[a learned potential, quasi-harmonic to first order, on a structure that the potential relaxed and DFT didn't] Y3Os [#62]: MLIP-predicted CLTE at T = 300 K, averaged over the three axes = 8.5 ×10⁻⁶ K⁻¹, average linear CTE (300–1000 K, MLIP) = 8.7 ×10⁻⁶ K⁻¹, MLIP-predicted mode-averaged Gruneisen parameter at T = 300 K = 1.17, thermal pressure coefficient αK_T at 300 K (MLIP) = 1.78 MPa/K, linear thermal expansion coefficient along the a axis at 300 K from a machine-learning potential = 10.9 ×10⁻⁶ K⁻¹, linear thermal expansivity parallel to b at T = 300 K (machine-learned force field) = 16.5 ×10⁻⁶ K⁻¹
[an independent-particle absorption spectrum (r2SCAN+rVV10, shifted to HSE06's gap)] α-NaSbS2: Δn(589 nm) = 0.488, n(589 nm) = 3.25, calculated energy of the absorption threshold above the fundamental gap = 0.33 eV
[BKS (force field)] SiO2 [I41/amd]: relative energy (rutile phase = 0) = -39.58 meV per atom
[DFT (PBEsol)] GaAlB3N5 [#160]: calculated widest DOS gap near the Fermi level EF = 2.268 eV, calculated HOMO-LUMO gap = 2.268 eV
[DFT (r2SCAN)] Ti2TaGe2 [#127]: D_calc = 8.76 g/cm3, E_compound − E_competing phases = -2 meV per atom, cohesive energy = 5.64 eV atom⁻¹, N(EF) = 0.44 per eV per atom
[hybrid DFT (HSE06)] Ca3N2 [P-3m1]: calculated lowest direct bandgap = 3.04 eV; vs measured: Ca3N2 (α, anti-bixbyite, Ia-3): band gap = 1.55 eV
[r2SCAN+U] MnGeO3 ilmenite: atomic volume = 10 Å3/atom; vs measured: MnGeO3 (Pbca): volume = 12.07 Å³/atom (diffraction)
[r2SCAN, with a core hole] SrCuPb [#194], element: Cu: mean Cu 2p3/2 BE (with core hole) = 932.60 eV, largest Cu 2p3/2 core-level shift between any two sites = 0.00 eV
[RPBE] Al, (311) thin film, roughly 11 Å in thickness, outermost Al sites occupied by Ag: workfunction = 3.8 eV
[DFT (PBEsol)] WC-type MoC: atomic volume = 10 Å3/atom
[r2SCAN+rVV10] KCrO2 [#166]: G-modulus = 82 GPa, elastic modulus (E) = 205 GPa
[DFT (r2SCAN)] ordered PaSb0.5P0.5 [#166]: net magnetization = 0.0 μB/atom
[r2SCAN+rVV10] NaCdSb [#62]: atomic volume = 26 Å3/atom
[r2SCAN+rVV10] KMg4Bi3 [Cmcm]: net magnetization = 0.0 μB/atom
[r2SCAN+D4] LiAlSi2O6 [#82]: net magnetization = 0.0 μB/atom
[DFT (r2SCAN)] YPdGa2 [Cmcm]: D_calc = 7.58 g/cm3, E_compound − E_competing phases = -22 meV per atom, cohesive energy = 4.33 eV atom⁻¹, N(EF) = 0.38 per eV per atom
[DFT (r2SCAN)] Ti3RhN [#123]: D_calc = 6.57 g/cm3, cohesive energy = 6.02 eV atom⁻¹, N(EF) = 0.476 per eV per atom
[r2SCAN+rVV10] GeAs4Te4 [#164]: E_f = 0.0 eV atom⁻¹
[DFT (PBE)] LiSrBi [#62]: D_calc = 5.72 g/cm3, cohesive energy = 2.76 eV atom⁻¹
[DFT (PBE)] Ca6AgAl [Pmn21]: D_calc = 2.24 g/cm3, E_compound − E_competing phases = 32 meV per atom, cohesive energy = 2.32 eV atom⁻¹, N(EF) = 1.01 per eV per atom
[PET-MAD-S 1.6 (machine-learned potential)] C54-TiSi2, (100) surface, film thickness 4.8 Å: surface energy = 2.1 J/m^2
[r2SCAN+U] Rb2AgCeF6 [#225]: atomic volume = 20 Å3/atom
[DFT (PBE)] antiperovskite Sc3InN [Pm-3m]: DOS near EF (about ±0.2 eV) = 0.466 states/eV per atom
[r2SCAN+U] Mg3MoO6 [R-3]: E_f = -2.6 eV atom⁻¹
[r2SCAN, from the optical spectrum] TiReTc [#164]: intraband plasma energy ħω_p = 4.81 eV
[DFT (r2SCAN)] Zn2HfO(PO4)2 [#108]: calculated Eg = 3.6 eV
[the learned potential PET-MAD, at its own relaxed structure and not DFT's] Sc3PbO [#221]: V0 (MLIP-relaxed structure) = 17.78 Å3/atom, ML-potential energy of formation for structures optimised with the same potential = -1.530 eV atom⁻¹, ΔE_MLIP vs. competing phases (all phases MLIP-relaxed) = 90 meV per atom
[hybrid DFT (HSE06)] LiBaPb2MgF9 [Cm]: atomic volume = 14 Å3/atom
[DFT (r2SCAN)] LiSnP [#160]: optical permittivity ε_opt = 8.52, wavenumber of the softest optical phonon = 193 1/cm, wavenumber of the highest vibrational mode at the Brillouin zone center with TO–LO splitting = 363 1/cm, frequency ω for in-phase motion of lithium and its periodic copies = 255 1/cm
[PBEsol+DMFT at 600 K with a fixed double counting] Mn3Rh4As [#229], double counting: fixed, kelvin: 600: magnetic-ion contribution to the states at the poorer edge of the DMFT gap (0 if there is no gap or a wide band sets it) = 0.0 %, DMFT average long-lived local moment per Mn atom = 3.9 μB
[B3LYP-D3(BJ) saddle energies with OrbMol vibrations in transition-state theory] BEtCl2, 150 °C: log₁₀ of the selectivity S for oxide = -4.39
[DFT (r2SCAN)] Lu3GaO6 [#148]: calculated Eg = 4.4 eV